First-principles data

## orthorhombic Mn3As2 (Amm2)
r²SCAN results
net magnetic moment μ: 0.0 μ_B/atom
experiment: Mn3As2 (C2/m): saturation moment per atom 0.1938 μB (magnetometry)

## cubic ordered Cd0.25Zn0.75S (P-43m)
r2SCAN+rVV10 results
net magnetic moment μ: 0.0 μ_B/atom